Computed values

compound & space group & system & lab value & functional & result \\
\hline
tetragonal BAl3Sb4 & P-4m2 & - & - & DFT (PBEsol) & lowest zone-centre optic mode frequency (negative when imaginary) 44.51 cm⁻¹; αV/3 (300 K) 4.555 10⁻⁶/K; heat-capacity-weighted average of the mode Grüneisen parameters at room temperature 0.595; constant-pressure heat capacity (Cp) at room temperature 178.00 J/(mol K); entropy S at T = 298.15 K 248.00 J/(mol K) \\
monoclinic MgCdHgTe3 & Cm & - & - & DFT (r2SCAN) & lowest zone-centre optic mode frequency (negative when imaginary) 27.22 cm⁻¹; αV/3 (300 K) 5.169 10⁻⁶/K; heat-capacity-weighted average of the mode Grüneisen parameters at room temperature 0.531; constant-pressure heat capacity (Cp) at room temperature 145.02 J/(mol K); entropy S at T = 298.15 K 280.92 J/(mol K) \\
cubic barium fluoride (BaF2) & Fm-3m & started as fluorite & Grüneisen parameter 1.8, heat capacity 71.21 J/(mol K) (fluorite, 298 K), standard entropy 96.4 J/(mol K) (298 K) & DFT (r2SCAN) & lowest zone-centre optic mode frequency (negative when imaginary) 187.1 cm⁻¹; αV/3 (300 K) 16.86 10⁻⁶/K; heat-capacity-weighted average of the mode Grüneisen parameters at room temperature 1.608; constant-pressure heat capacity (Cp) at room temperature 71.31 J/(mol K); entropy S at T = 298.15 K 94.77 J/(mol K) \\
tetragonal Ir3Ga & I4/mcm & - & - & DFT (r2SCAN) & lowest zone-centre optic mode frequency (negative when imaginary) 72.60 cm⁻¹; αV/3 (300 K) 7.724 10⁻⁶/K; heat-capacity-weighted average of the mode Grüneisen parameters at room temperature 2.465; constant-pressure heat capacity (Cp) at room temperature 99.08 J/(mol K); entropy S at T = 298.15 K 147.64 J/(mol K) \\
anti-NiAs-type niobium nitride (NbN) & - & - & NbN (cubic, Fm-3m): linear thermal expansion coefficient 10.1 10⁻⁶/K (293 to 1273 K); NbN (fcc, Fm-3m): linear thermal expansion coefficient 10.1 10⁻⁶/K; NbN (phase not stated): heat capacity 10.41 cal/(mol K) (293 K) & DFT (r2SCAN) & lowest zone-centre optic mode frequency (negative when imaginary) 174.1 cm⁻¹; αV/3 (300 K) 4.783 10⁻⁶/K; linear thermal expansion coefficient perpendicular to the c axis at room temperature 5.989 10⁻⁶/K; linear thermal expansion coefficient parallel to the c axis at room temperature 2.371 10⁻⁶/K; heat-capacity-weighted average of the mode Grüneisen parameters at room temperature 1.659; constant-pressure heat capacity (Cp) at room temperature 37.38 J/(mol K) \\
tetragonal CaLaS2 & P4/mmm & - & - & DFT (PBEsol) & lowest zone-centre optic mode frequency (negative when imaginary) 110.2 cm⁻¹; αV/3 (300 K) 11.21 10⁻⁶/K; linear thermal expansion coefficient perpendicular to the c axis at room temperature 11.33 10⁻⁶/K; linear thermal expansion coefficient parallel to the c axis at room temperature 10.97 10⁻⁶/K; heat-capacity-weighted average of the mode Grüneisen parameters at room temperature 1.558; constant-pressure heat capacity (Cp) at room temperature 95.08 J/(mol K) \\
cubic Sc2C (discandium carbide) & Fd-3m & - & - & DFT (PBEsol) & lowest zone-centre optic mode frequency (negative when imaginary) 176.1 cm⁻¹; αV/3 (300 K) 6.994 10⁻⁶/K; heat-capacity-weighted average of the mode Grüneisen parameters at room temperature 0.887; constant-pressure heat capacity (Cp) at room temperature 64.05 J/(mol K); entropy S at T = 298.15 K 63.18 J/(mol K) \\
monoclinic CaWO4 (calcium tungstate) & P2/c & - & CaWO4 (I41/a): heat capacity 114.14 J/(mol K) (single crystal, 298 K), standard entropy 126.4 J/(mol K) (298.15 K, evaluated compilation); CaWO4 (scheelite, I41/a): linear thermal expansion coefficient 14.1 10⁻⁶/K (polycrystal, 298 to 1123 K, dilatometry); CaWO4 (tetragonal, I41/a): Grüneisen parameter 1.248 (293 K, Hill average of single-crystal elastic constants) & PET-OMAD-S (machine-learned potential) & lowest zone-centre optic mode frequency (negative when imaginary) 79.71 cm⁻¹; αV/3 (300 K) 6.715 10⁻⁶/K; heat-capacity-weighted average of the mode Grüneisen parameters at room temperature 0.532; constant-pressure heat capacity (Cp) at room temperature 113.70 J/(mol K); entropy S at T = 298.15 K 123.24 J/(mol K) \\
hexagonal SnAs (tin arsenide) & P63/mmc & - & - & DFT (r2SCAN) & lowest zone-centre optic mode frequency (negative when imaginary) 19.72 cm⁻¹; αV/3 (300 K) 17.05 10⁻⁶/K; linear thermal expansion coefficient perpendicular to the c axis at room temperature 16.80 10⁻⁶/K; linear thermal expansion coefficient parallel to the c axis at room temperature 17.55 10⁻⁶/K; heat-capacity-weighted average of the mode Grüneisen parameters at room temperature 2.071; constant-pressure heat capacity (Cp) at room temperature 50.54 J/(mol K) \\
chalcopyrite copper gallium diselenide (CuGaSe2) & - & - & linear thermal expansion coefficient 5.2 10⁻⁶/K (along c, 295 K) & PET-OMAD-S (machine-learned potential) & lowest zone-centre optic mode frequency (negative when imaginary) 59.91 cm⁻¹; αV/3 (300 K) 8.086 10⁻⁶/K; heat-capacity-weighted average of the mode Grüneisen parameters at room temperature 0.888; constant-pressure heat capacity (Cp) at room temperature 95.20 J/(mol K); entropy S at T = 298.15 K 147.56 J/(mol K) \\
tetragonal ordered In0.5Al0.5P0.25Sb0.75 & P-4m2 & - & - & PET-OMAD-S (machine-learned potential) & lowest zone-centre optic mode frequency (negative when imaginary) 46.81 cm⁻¹; αV/3 (300 K) 4.362 10⁻⁶/K; heat-capacity-weighted average of the mode Grüneisen parameters at room temperature 0.498; constant-pressure heat capacity (Cp) at room temperature 46.38 J/(mol K); entropy S at T = 298.15 K 71.54 J/(mol K) \\
tetragonal ordered In0.2Ga0.4Al0.4As & I-4m2 & - & - & DFT (PBEsol) & lowest zone-centre optic mode frequency (negative when imaginary) 49.13 cm⁻¹; αV/3 (300 K) 4.287 10⁻⁶/K; heat-capacity-weighted average of the mode Grüneisen parameters at room temperature 0.542; constant-pressure heat capacity (Cp) at room temperature 45.92 J/(mol K); entropy S at T = 298.15 K 65.90 J/(mol K) \\
hexagonal YHf2B6 & P6/mmm & - & - & PET-OMAD-S (machine-learned potential) & lowest zone-centre optic mode frequency (negative when imaginary) 148.4 cm⁻¹; αV/3 (300 K) 6.283 10⁻⁶/K; heat-capacity-weighted average of the mode Grüneisen parameters at room temperature 1.428; constant-pressure heat capacity (Cp) at room temperature 154.26 J/(mol K); entropy S at T = 298.15 K 133.92 J/(mol K) \\
tetragonal ordered InAs0.25Sb0.75 & P-4m2 & - & - & PET-OMAD-S (machine-learned potential) & lowest zone-centre optic mode frequency (negative when imaginary) 38.01 cm⁻¹; αV/3 (300 K) 4.986 10⁻⁶/K; heat-capacity-weighted average of the mode Grüneisen parameters at room temperature 0.537; constant-pressure heat capacity (Cp) at room temperature 48.32 J/(mol K); entropy S at T = 298.15 K 86.42 J/(mol K) \\
trigonal B3P2Sb & P3m1 & - & - & DFT (PBEsol) & lowest zone-centre optic mode frequency (negative when imaginary) 75.32 cm⁻¹; αV/3 (300 K) 2.977 10⁻⁶/K; heat-capacity-weighted average of the mode Grüneisen parameters at room temperature 0.621; constant-pressure heat capacity (Cp) at room temperature 98.70 J/(mol K); entropy S at T = 298.15 K 90.60 J/(mol K) \\
Heusler HfRu2Sn & Fm-3m & - & - & PET-OMAD-S (machine-learned potential) & lowest zone-centre optic mode frequency (negative when imaginary) 161.2 cm⁻¹; αV/3 (300 K) 7.032 10⁻⁶/K; heat-capacity-weighted average of the mode Grüneisen parameters at room temperature 1.788; constant-pressure heat capacity (Cp) at room temperature 95.16 J/(mol K); entropy S at T = 298.15 K 126.44 J/(mol K) \\
orthorhombic Sc2YN3 & Immm & - & - & PET-OMAD-S (machine-learned potential) & lowest zone-centre optic mode frequency (negative when imaginary) 187.4 cm⁻¹; αV/3 (300 K) 9.261 10⁻⁶/K; heat-capacity-weighted average of the mode Grüneisen parameters at room temperature 1.942; constant-pressure heat capacity (Cp) at room temperature 120.12 J/(mol K); entropy S at T = 298.15 K 107.58 J/(mol K) \\
cubic MgTiRhGa & F-43m & - & - & DFT (PBEsol) & lowest zone-centre optic mode frequency (negative when imaginary) 168.4 cm⁻¹; ε∞ (isotropic average) 23.42; αV/3 (300 K) 11.53 10⁻⁶/K; heat-capacity-weighted average of the mode Grüneisen parameters at room temperature 1.936; constant-pressure heat capacity (Cp) at room temperature 92.64 J/(mol K); entropy S at T = 298.15 K 114.72 J/(mol K) \\
tetragonal ordered Sn0.125Ge0.125Si0.75 & P-42m & - & - & DFT (PBEsol) & lowest zone-centre optic mode frequency (negative when imaginary) 77.98 cm⁻¹; αV/3 (300 K) 2.702 10⁻⁶/K; heat-capacity-weighted average of the mode Grüneisen parameters at room temperature 0.411; constant-pressure heat capacity (Cp) at room temperature 21.09 J/(mol K); entropy S at T = 298.15 K 24.37 J/(mol K) \\
cubic HfS2 (hafnium disulfide) & Fd-3m & - & - & DFT (PBEsol) & lowest zone-centre optic mode frequency (negative when imaginary) 50.90 cm⁻¹; αV/3 (300 K) 9.505 10⁻⁶/K; heat-capacity-weighted average of the mode Grüneisen parameters at room temperature 0.770; constant-pressure heat capacity (Cp) at room temperature 68.31 J/(mol K); entropy S at T = 298.15 K 90.09 J/(mol K) \\
D022 titanium trialuminide (TiAl3) & I4/mmm & - & linear thermal expansion coefficient 13.5 10⁻⁶/K, linear thermal expansion coefficient 10.65 10⁻⁶/K (293 to 1143 K), linear thermal expansion coefficient 14 10⁻⁶/K, heat capacity 90.48 J/(mol K) (powder, 298.15 K, adiabatic calorimetry) & DFT (PBEsol) & lowest zone-centre optic mode frequency (negative when imaginary) 202.6 cm⁻¹; αV/3 (300 K) 10.54 10⁻⁶/K; linear thermal expansion coefficient perpendicular to the c axis at room temperature 10.59 10⁻⁶/K; linear thermal expansion coefficient parallel to the c axis at room temperature 10.46 10⁻⁶/K; heat-capacity-weighted average of the mode Grüneisen parameters at room temperature 1.493; constant-pressure heat capacity (Cp) at room temperature 89.92 J/(mol K) \\
La2Ti2O7 & C2/m & - & - & DFT (r2SCAN) & lowest zone-centre optic mode frequency (negative when imaginary) 79.49 cm⁻¹; αV/3 (300 K) 0.131 10⁻⁶/K; heat-capacity-weighted average of the mode Grüneisen parameters at room temperature 0.016; constant-pressure heat capacity (Cp) at room temperature 214.6 J/(mol K); entropy S at T = 298.15 K 250.2 J/(mol K) \\
tetragonal ordered In0.5Ga0.25Al0.25P & P-4m2 & - & - & PET-OMAD-S (machine-learned potential) & lowest zone-centre optic mode frequency (negative when imaginary) 57.94 cm⁻¹; αV/3 (300 K) 4.061 10⁻⁶/K; heat-capacity-weighted average of the mode Grüneisen parameters at room temperature 0.544; constant-pressure heat capacity (Cp) at room temperature 44.22 J/(mol K); entropy S at T = 298.15 K 57.40 J/(mol K) \\
tetragonal MoGe & P4/nmm & - & - & PET-OMAD-S (machine-learned potential) & lowest zone-centre optic mode frequency (negative when imaginary) 160.6 cm⁻¹; αV/3 (300 K) 8.406 10⁻⁶/K; heat-capacity-weighted average of the mode Grüneisen parameters at room temperature 1.820; constant-pressure heat capacity (Cp) at room temperature 47.24 J/(mol K); entropy S at T = 298.15 K 59.20 J/(mol K) \\
MgYAg2 & Fm-3m & - & - & PET-OMAD-S (machine-learned potential) & lowest zone-centre optic mode frequency (negative when imaginary) 78.15 cm⁻¹; αV/3 (300 K) 17.77 10⁻⁶/K; heat-capacity-weighted average of the mode Grüneisen parameters at room temperature 1.899; constant-pressure heat capacity (Cp) at room temperature 99.20 J/(mol K); entropy S at T = 298.15 K 167.44 J/(mol K) \\
α-boron (B) & - & at 5 GPa & B (phase not stated) at ambient pressure: linear thermal expansion coefficient 5 10⁻⁶/K (273 to 373 K); B (β, R-3m) at ambient pressure: linear thermal expansion coefficient 5 10⁻⁶/K (273 to 373 K), heat capacity 11 J/(mol K) (298 K); B (β, rhombohedral, R-3m) at ambient pressure: Grüneisen parameter 1 (high-temperature value, thermal expansion) & DFT (r2SCAN) & lowest zone-centre optic mode frequency (negative when imaginary) 496.9 cm⁻¹; αV/3 (300 K) 3.117 10⁻⁶/K; linear thermal expansion coefficient perpendicular to the c axis at room temperature 3.358 10⁻⁶/K; linear thermal expansion coefficient parallel to the c axis at room temperature 2.635 10⁻⁶/K; heat-capacity-weighted average of the mode Grüneisen parameters at room temperature 0.887; constant-pressure heat capacity (Cp) at room temperature 10.53 J/(mol K) \\
orthorhombic ordered Ge0.75Si0.25O2 & Cmmm & - & - & PET-OMAD-S (machine-learned potential) & lowest zone-centre optic mode frequency (negative when imaginary) 136.8 cm⁻¹; αV/3 (300 K) 5.569 10⁻⁶/K; heat-capacity-weighted average of the mode Grüneisen parameters at room temperature 1.254; constant-pressure heat capacity (Cp) at room temperature 50.28 J/(mol K); entropy S at T = 298.15 K 37.98 J/(mol K) \\
hexagonal InScO3 & P63/mmc & - & - & PET-OMAD-S (machine-learned potential) & lowest zone-centre optic mode frequency (negative when imaginary) 69.93 cm⁻¹; αV/3 (300 K) 5.857 10⁻⁶/K; linear thermal expansion coefficient perpendicular to the c axis at room temperature 5.152 10⁻⁶/K; linear thermal expansion coefficient parallel to the c axis at room temperature 7.269 10⁻⁶/K; heat-capacity-weighted average of the mode Grüneisen parameters at room temperature 1.080; constant-pressure heat capacity (Cp) at room temperature 99.15 J/(mol K) \\
CaCl2 & Pbcn & - & CaCl2 (Pnnm): linear thermal expansion coefficient 22.3 10⁻⁶/K (300 to 463 K), standard entropy 104.6 J/(mol K); CaCl2 (hydrophilite, Pnnm): heat capacity 72.83 J/(mol K) (298 K) & PET-OMAD-S (machine-learned potential) & lowest zone-centre optic mode frequency (negative when imaginary) 44.01 cm⁻¹; αV/3 (300 K) 8.899 10⁻⁶/K; heat-capacity-weighted average of the mode Grüneisen parameters at room temperature 0.542; constant-pressure heat capacity (Cp) at room temperature 71.28 J/(mol K); entropy S at T = 298.15 K 111.54 J/(mol K) \\
tetragonal SrS2 (strontium disulfide) & I4/mcm & - & - & DFT (r2SCAN) & lowest zone-centre optic mode frequency (negative when imaginary) 87.38 cm⁻¹; αV/3 (300 K) 14.09 10⁻⁶/K; linear thermal expansion coefficient perpendicular to the c axis at room temperature 11.20 10⁻⁶/K; linear thermal expansion coefficient parallel to the c axis at room temperature 19.86 10⁻⁶/K; heat-capacity-weighted average of the mode Grüneisen parameters at room temperature 1.405; constant-pressure heat capacity (Cp) at room temperature 70.02 J/(mol K) \\
rhombohedral CdAlAsTe & R3m & - & - & PET-OMAD-S (machine-learned potential) & lowest zone-centre optic mode frequency (negative when imaginary) 42.33 cm⁻¹; αV/3 (300 K) 4.032 10⁻⁶/K; linear thermal expansion coefficient perpendicular to the c axis at room temperature 0.637 10⁻⁶/K; linear thermal expansion coefficient parallel to the c axis at room temperature 10.82 10⁻⁶/K; heat-capacity-weighted average of the mode Grüneisen parameters at room temperature 0.444; constant-pressure heat capacity (Cp) at room temperature 93.92 J/(mol K) \\
MgNiP & P4/nmm & - & - & DFT (PBEsol) & lowest zone-centre optic mode frequency (negative when imaginary) 136.4 cm⁻¹; αV/3 (300 K) 14.23 10⁻⁶/K; linear thermal expansion coefficient perpendicular to the c axis at room temperature 15.78 10⁻⁶/K; linear thermal expansion coefficient parallel to the c axis at room temperature 11.12 10⁻⁶/K; heat-capacity-weighted average of the mode Grüneisen parameters at room temperature 1.788; constant-pressure heat capacity (Cp) at room temperature 69.87 J/(mol K) \\